* BaTeO$_{3}$ in P2$_{1}$/m, monoclinic: r2SCAN mass per unit volume 5.54 g/cm³, signed distance to the hull of all other phases (positive above) -27 meV per atom, E$_{coh}$ 4.66 eV per atom
* YB2C2 in P4/mbm: PET-MAD-S 1.6 (machine-learned potential) compression modulus 178 GPa [experiment: bulk modulus 116 GPa (polycrystal)]
* LiCuF$_{4}$ in I4$_{1}$md, tetragonal: r2SCAN volume 10.1 Å3/atom
* ThCo$_{2}$Sn$_{2}$ in P4/nmm, tetragonal: PBEsol+DMFT at 600 K with a fixed double counting, paramagnetic E$_{g}$ (DMFT, paramagnetic) 0.0 eV, correlation-induced mass enhancement calculated with DMFT 1.5, DMFT electronic specific heat coefficient per formula unit 21.7 mJ/(mol K²), maximum root-mean-square z component of the instantaneous local moment in DMFT 1.47 μB, largest long-lived local moment of the paramagnet along a single axis from dynamical mean-field theory 0.5 μB
* CuNbF$_{6}$ in R$\bar{3}$, rhombohedral: r2SCAN+D4 volume 13.3 Å3/atom
* HfZr$_{3}$O$_{8}$ in R$\bar{3}$m, rhombohedral: PW91 theoretical direct band gap 3.800 eV
* In$_{2}$ZrI$_{6}$ in I4/m, tetragonal: HSE06 theoretical minimum vertical gap between the valence and conduction bands 2.53 eV
* HfFe$_{2}$Si$_{2}$ in Pbcm, orthorhombic: PBE mass per unit volume 8.74 g/cm³, signed distance to the hull of all other phases (positive above) 2 meV per atom, E$_{coh}$ 5.73 eV per atom, DOS at the Fermi level 0.49 per eV per atom
* CaAl2PbSi in P3m1, (11-20) surface, 6.5 Å film: LDA E$_{vac}$ − E$_{VBM}$ 4.12 eV
* zinc-blende ZnSe, +2% strain along [111], no Poisson relaxation: HSE06@PBE theoretical electronic band gap 2.25 eV [experiment: unstrained ZnSe (F-43m): band gap 2.6 eV (0 K)]
* Mn$_{2}$CuGa in P4/nmm, tetragonal: r2SCAN+rVV10 maximum local moment m$_{max}$ 3.67 μB, magnetization 0.02 T, magnitude of the spin polarisation P at the Fermi energy 1 %, energy change from FM to the most stable non-FM ordering -96 meV per magnetic atom
* TlAl$_{3}$Se$_{5}$ in R3m, rhombohedral: HSEsol volume 25.7 Å3/atom
* MgIn$_{2}$ in P4/mmm, tetragonal: r2SCAN, for the best-conducting or the mean polarisation lowest plasmon energy for the electric field along the most conductive direction or averaged over directions 11.53 eV
* SO$_{3}$I$_{2}$Cl in P$\bar{1}$, triclinic: HSE06+D3 theoretical minimum vertical gap between the valence and conduction bands 1.35 eV, mass per unit volume 3.89 g/cm³, signed distance to the hull of all other phases (positive above) 59 meV per atom
* Eu$_{2}$GeS$_{4}$ in Ama2, orthorhombic: PBE mass per unit volume 4.78 g/cm³, E$_{coh}$ 4.23 eV per atom [experiment: Eu2GeS4 (monoclinic): density 4.86 g/cm³ (directly measured)]
* Ba$_{2}$SnSb$_{2}$ in Immm, orthorhombic: PBEsol with the coupling to phonons electronic specific heat coefficient γ 9.20 mJ/(mol K²)
* NaSnTa$_{2}$S$_{4}$ in P3m1, trigonal: r2SCAN net magnetization 0.00 μB per atom
* KTiF3 in C2/m: r2SCAN+U maximum local moment m$_{max}$ 1.40 μB, magnetization 0.00 T, energy change from FM to the most stable non-FM ordering -6 meV per magnetic atom
* orthorhombic OsB2 in Pmmn, +1.2% biaxial strain in the (010) plane: PBE volume 9.4 Å3/atom [experiment: unstrained OsB2 (Pmmn): volume 9.18 Å³/atom (diffraction)]
* TaSiC$_{2}$ in P3m1, trigonal: PBEsol mass per unit volume 7.935 g/cm³, ⟨d$_{NN}$⟩ 1.955 Å, cell parameter a 3.196 Å, unit-cell parameter c 5.515 Å, ⟨d⟩ from the Ta site to its 4 NNs 2.075 Å
* Ni$_{3}$S$_{2}$ in R32, rhombohedral: PBEsol volume 12.8 Å3/atom [experiment: volume 13.60 Å³/atom (diffraction)]
* β-Sn, under an applied pressure of 1 GPa: GFN1-xTB (tight binding) lowest zone-center optical phonon frequency (negative if imaginary) -54.08 cm^-1
* La$_{4}$PtZn in Pmn2$_{1}$, orthorhombic: isotropic Eliashberg theory in PBEsol superconducting critical temperature T$_{c}$ from the isotropic Eliashberg equations 5.0 K
* half-Heusler ScNiSb in F$\bar{4}$3m, cubic, under an applied pressure of 7.5 GPa: PBEsol (remark: doubtful: the gap is so narrow that the bands may be inverted) orientationally averaged effective hole mass (harmonic average) 0.374 m₀
* WPo3O9 in R-3: an optimally tuned hybrid (PBE-based, with a spin-orbit correction) theoretical energy difference ΔE$_{g}$ between the smallest direct and fundamental band gaps using the optimally tuned (OT) hybrid 0.09 eV
* RbAgCrF$_{6}$ in F$\bar{4}$3m, cubic: r2SCAN+U maximum local moment m$_{max}$ 1.66 μB, magnetization 0.15 T, energy change from FM to the most stable non-FM ordering -0.4 meV per magnetic atom
* ZnCr$_{5}$S$_{8}$ in I$\bar{4}$m2, tetragonal: r2SCAN mass per unit volume 3.83 g/cm³, signed distance to the hull of all other phases (positive above) 17 meV per atom, E$_{coh}$ 4.07 eV per atom
* PtGeTe$_{2}$Br$_{2}$ in P3m1, trigonal: HSE06 theoretical minimum vertical gap between the valence and conduction bands 1.17 eV
* Lu$_{2}$Mg$_{17}$ in R$\bar{3}$m, rhombohedral: r2SCAN mass per unit volume 2.83 g/cm³, signed distance to the hull of all other phases (positive above) 43 meV per atom, E$_{coh}$ 1.96 eV per atom, DOS at the Fermi level 0.38 per eV per atom
* MnFeNi$_{2}$ in Pmmm, orthorhombic, (110) surface plane, 4.2 Å thick layer: PET-OMat-S (machine-learned potential) surface energy 1.84 J m⁻²
* GeTiO$_{4}$ in Cmmm, orthorhombic: PBEsol theoretical direct band gap 1.212 eV
* LuAlF6 in I4/m: r2SCAN (remark: without LO-TO splitting) highest Γ-point phonon frequency 666 cm^-1